tetragonal In3 Sc2 Y1 (No. 123) by GGA-PBEsol → calculated band gap 0.0 eV
Na2CdPdF6 (P21/c) by r²SCAN → calculated band gap 2.0 eV
Y2Pd3ZnSi4 (P-4m2) by HISS → calculated band gap 0.0 eV
rhombohedral Mg4 O7 Zn3 (No. 166), 4 GPa by r²SCAN → calculated band gap 3.2 eV
triclinic P1 S2 Sc1 Se2 (No. 2) by r²SCAN+rVV10 → calculated band gap 1.6 eV
trigonal Al4 Fe7 Ga1 (No. 164) by r²SCAN → calculated band gap 0.0 eV
rhombohedral Co3 Pd1 Si4 (No. 146) by vdW-DF → calculated band gap 0.0 eV
tetragonal Co2 Fe1 Ga1 N1 (No. 123) by HSE → calculated band gap 0.0 eV
Cd5SeTe4 (R3m), on the lattice of Hg5SeTe4 by HISS → calculated band gap 1.6 eV; vs experimental value: unstrained Cd5SeTe4 (alloy, F-43m): band gap 1.43 eV (photoluminescence)
HfAuB4 (P6/mmm) by mBEEF → calculated band gap 0.0 eV
tetragonal Bi2 Ca1 Cs2 Mg1 (No. 115) by HSE → calculated band gap 1.2 eV
LiBaNdS3 (Pnma) by HSE (remark: 4f levels left out) → calculated band gap 2.7 eV
monoclinic H2 Rb2 Se1 (No. 15) by r²SCAN+rVV10 → calculated band gap 3.6 eV
rhombohedral ordered Hg0.6Zn0.4Te (No. 160) by r²SCAN+D4 → calculated band gap 0.2 eV
trigonal O6 Rb1 Ru1 Te1 (No. 149) by HSE → calculated band gap 2.3 eV
trigonal Pt1 S3 Te1 Zr1 (No. 156) by SG4 (remark: doubtful: the gap is so narrow that the bands may be crossed or inverted) → calculated band gap 0.1 eV